Simulation summary

Crystal  Symmetry  System  lab value  Functional  Remark  Formation energy [eV/atom]
intermetallic TiNb2Fe2Pd  I4mm  -  -  DFT (LDA)  doubtful: it includes the strain energy of another functional's geometry  -0.3
intermetallic Ni2CuZn6  P-3m1  -  -  DFT (r2SCAN)  -  -0.1
MgB26 (magnesium boride)  P-4n2  -  -  SCAN  -  0.0
intermetallic Mg2CoRhGa3  P2/m  superlattice with a 2 + 2 repeat  -  DFT (r2SCAN)  -  -0.4
Ba2MnNbO6 (barium manganese niobium oxide)  I4/mmm  -  -  r2SCAN+U  -  -3.0
KGdTe4 (potassium gadolinium telluride)  P4/nbm  -  -  r2SCAN+rVV10  -  -1.1
Hg4BeSe5 (mercury beryllium selenide)  I-4  -  -  HSEsol  -  -0.4
RhGe  Pnma  -  formation enthalpy = -113.8 kJ/mol, or -0.5897 eV/atom (direct synthesis calorimetry)  r2SCANh  -  -0.7
L12 ScPt3  -  -  formation enthalpy = -380 kJ/mol  HSE06, corrected for spin-orbit coupling  -  -1.1
intermetallic TaNiCuAl  F-43m  -  -  DFT (r2SCAN)  -  -0.3
intermetallic RuAl2  I4/mmm  -  -  DFT (r2SCAN)  -  -0.7
SrCaCdP2 (strontium calcium cadmium phosphide)  Cmc21  treated as non-magnetic  -  DFT (r2SCAN)  -  -1.1